Task: estimate the r²SCAN+U result for Cs2Mn3PuF12 [C2/m].
Answer: net magnetization 1.1 μB per atom

Task: estimate the r²SCAN+U result for Bi2NiGaO6 [R3].
Answer: density of states effective mass for electrons 5.5 m0, CB effective density of states at 300 K 3.2e+20 cm^-3, ΔE to next CB (same spin) 3.07 eV, hole effective mass 4.8 m0, m*_DOS,h 10 m0 and effective density of states in the valence band at 300 K 8.3e+20 cm^-3

Task: estimate the DFT-r2SCAN result for hafnium zinc carbide (Hf2ZnC) [P6_3/mmc, hexagonal].
Answer: net magnetization 0.0 μB per atom

Q: What does r²SCAN with HSE06 band edges give for TiTe on top of β-Ga2O3(100) (remark: this method failed its lab check)?
A: The Schottky barrier Φn is -0.19 eV and the Schottky barrier Φp is 4.37 eV.

Q: What does DFT-r2SCAN give for intermetallic BaAg2Zn3 [Cmcm, orthorhombic]?
A: The theoretical energy band gap is 0.0 eV.

Task: estimate the r²SCAN+rVV10 result for cesium thulium bismuth selenide (Cs3Tm2BiSe6) [C2/m, monoclinic].
Answer: distance between the nearest thulium and selenium atoms 2.85 Å, distance between the nearest bismuth and selenium atoms 2.95 Å and distance between the nearest cesium and selenium atoms 3.51 Å

Q: What does DFT (LDA) give for potassium lutetium sulfide (KLuS2) [P6_3/mmc, hexagonal]?
A: The theoretical min. direct gap is 2.874 eV.

Q: What does DFT-r2SCAN give for YAg2IO6 [R-3, rhombohedral]?
A: The formation enthalpy is -1.2 eV per atom.

Task: estimate the optB86b-vdW result for Nb2CAs MAX phase.
Answer: stiffness matrix element C33 351 GPa, stiffness matrix element C44 173 GPa and stiffness matrix element C66 113 GPa

Q: What does DFT-HSE06 give for InAl5As3P3 [P3m1, trigonal]?
A: The a-axis lattice constant is 3.990 Å, the lattice parameter c is 19.60 Å, the density ρ is 3.487 g/cc, the mean NN distance is 2.413 Å, the shortest bond length from P to its first coordination sphere is 2.372 Å and the longest P bond length in the first coordination shell is 2.419 Å.

Task: estimate the optB88-vdW result for CdP4 [P21/c].
Answer: average volume per atom 21 Å3/atom
Measurements on it find a volume of 20.67 Å³/atom (diffraction).

Q: What does r²SCAN+rVV10 give for P2/c Lu2WO6(100) on Pcca BiGaO3(001)?
A: The work of separation per unit area is 1.51 J m-2, the shortest film–substrate distance is 1.88 Å and the interface dipole Δ is -0.61 eV.

Q: What does r²SCAN+U give for MgMnTeO6 [P312] (at 300 K)?
A: The phonon frequency below which 50% of the heat is carried is 99 cm^-1 and the phonon frequency below which 90% of the heat is carried is 190 cm^-1.

Q: What does DFT-r2SCAN give for ordered Mg0.25Cd0.75O [P-43m, cubic]?
A: The max. EO coefficient rij is 5.36 pm/V, the largest product of the cubed refractive index and the Pockels coefficient is 57.3 pm/V, the maximum electro-optic figure of merit n³r/ε (ε along the field) is 6.08 pm/V and the refr. index is 2.203.

Q: What does r²SCAN shifted to the HSE06 gap give for sodium barium silver hydride (NaBaAgH4) [P3m1, trigonal]?
A: The n⊥c (λ = 589 nm) is 2.24 and the nc(589 nm) is 2.21.

Q: What does DFT-r2SCAN give for the (100) Ba3SrTi2Re2O12 surface [Pn-3m, cubic]?
A: The γ_surf is 1.3 J m-2.

Q: What does DFT-r2SCAN give for a (100)-oriented surface of cadmium zinc oxide (CdZn2O3) [Cmc2_1, orthorhombic]?
A: The γ_surf is 1.1 J m-2.

Q: What does DFT (LDA) give for Zr6Al2P [P-62m]?
A: The DOS within ~0.2 eV of EF is 1.089 states/eV per atom.

Task: estimate the DFT-r2SCAN result for Ni3Cu2Ga2 [C2/m].
Answer: Ni-3d N(EF) per eV per Ni atom 0.70, Cu-3d N(EF) per eV per Cu atom 0.10, Ga-4s N(EF) per eV per Ga atom 0.078 and Ga-4p N(EF) per eV per Ga atom 0.29

Task: estimate the DFT-HSE06 result for olivine LiFePO4.
Answer: average volume per atom 10 Å3/atom
Experiment gives it a volume of 10.39 Å³/atom (293 K, diffraction).

Task: estimate the DFT-r2SCAN result for La3RuTl [Pnma].
Answer: average volume per atom 32 Å3/atom

Q: What does PBEsol+DMFT give for neodymium manganese rhenium germanide (Nd2MnReGe2) [P-4m2, tetragonal]?
A: The largest screened d-shell local moment in the paramagnetic phase is 2.781 Bohr magnetons and the largest instantaneous d-shell magnetic moment is 3.120 Bohr magnetons.

Q: What does r²SCAN with spin–orbit coupling give for ordered GeTe0.5S0.5 [P2_1/m, monoclinic] (remark: The undoped crystal's own electrons and holes change the coefficient by 10 μV/K or more up to 10¹⁸ per cm³ at 600 K and up to 10¹⁹ at 900 K, and the second set's often at heavier doping and lower temperature too. Those values hang on the gap, and on giving electrons and holes the same relaxation time. r2SCAN usually makes a gap too narrow. HSE06 gives these bands a gap of 0.83 eV)?
A: The largest principal value of the undoped σ/τ tensor at 300 K is 5.7e-05 ×10¹⁸ per Ω m s, the largest principal value of the undoped σ/τ tensor at 600 K is 0.056 ×10¹⁸ per Ω m s, the largest principal value of the undoped σ/τ tensor at 900 K is 0.88 ×10¹⁸ per Ω m s, the undoped σ/τ along the second-best conducting axis at 300 K is 2.3e-05 ×10¹⁸ per Ω m s, the undoped σ/τ along the second-best conducting axis at 600 K is 0.018 ×10¹⁸ per Ω m s and the undoped σ/τ along the second-best conducting axis at 900 K is 0.25 ×10¹⁸ per Ω m s.

Q: What does DFT-r2SCAN give for Na3CuH4 [Pmn21]?
A: The hole effective mass along [001] is 0.65 m0, the hole effective mass along the a axis is 4.2 m0 and the effective mass of holes in the b direction is 6.8 m0.